{"compound": "NbTa2CN2", "space_group": "#187", "method": "PET-OMat-S (machine-learned potential)", "lowest optical phonon frequency at Γ (imaginary shown as negative) [cm⁻¹]": 115.2}
{"compound": "RbNbO3", "space_group": "Pbcm", "method": "DFT (r2SCAN)", "enthalpy of formation [eV atom⁻¹]": -2.62}
{"compound": "β-KBiS2", "method": "DFT-PBE", "enthalpy of formation [eV atom⁻¹]": -0.83}
{"compound": "Li2CrF4", "space_group": "#124", "method": "r²SCAN+U", "magnetic moment per atom [Bohr magnetons per atom]": 0.00}
{"compound": "Na3WO4Cl", "space_group": "#129", "method": "DFT-PBE", "enthalpy of formation [eV atom⁻¹]": -2.11}
{"compound": "Na4IF3", "space_group": "#221", "method": "DFT-PBEsol", "ε_∞ (isotropic average)": 2.270, "long-wavelength refractive index n_∞ averaged over polarisation directions": 1.507, "linear birefringence (e-ray index minus o-ray index)": 0.000}
{"compound": "CoPtGeSi", "space_group": "#4", "system": "(100) face, 8.9 Å film", "method": "DFT-PBEsol", "calculated electronic band gap [eV]": 0.00}
{"compound": "YIrP", "space_group": "#187", "system": "no spin", "method": "DFT (r2SCAN)", "enthalpy of formation [eV atom⁻¹]": -1.29}
{"compound": "rutile SnO2", "space_group": "#136", "system": "+0.75% biaxial strain in the (001) plane", "method": "LDA (VWN)", "CBM effective mass [m_0]": 0.17, "experimental value": "unstrained SnO2 (P42/mnm): electron mass 0.3 m_e (density-of-states)"}
{"compound": "wurtzite ZnO", "space_group": "#186", "system": "+2% uniaxial strain along [0001]", "method": "PET-OMAD-S+D3(BJ) (machine-learned potential)", "orientation-averaged phonon thermal conductivity at 300 K [W m-1 K-1]": 44.73, "300 K lattice thermal conductivity (LTC) transverse to the c axis [W m-1 K-1]": 41.05, "c-axis lattice thermal conductivity at 300 K [W m-1 K-1]": 52.07, "κ_l,avg (300 K, no isotope scattering) [W m-1 K-1]": 49.68, "experimental value": "unstrained ZnO (P63mc): thermal conductivity 55 W/(m K) (along c, 295 K, time-domain thermoreflectance); unstrained ZnO (hexagonal, P63mc): thermal conductivity 54 W/(m K) (300 K, mean over crystal axes); unstrained ZnO (wurtzite, P63mc): thermal conductivity 60 W/(m K) (in the basal plane)"}
{"compound": "Rb2ZnTiO4", "space_group": "#82", "method": "DD-RSH-CAM with spin-orbit coupling", "calculated electronic band gap [eV]": 7.26}
{"compound": "delafossite CuTaN2", "method": "r²SCAN+D4", "mass density [g/cm^3]": 9.21, "E_hull (compound itself excluded from the hull) [meV/atom]": 152}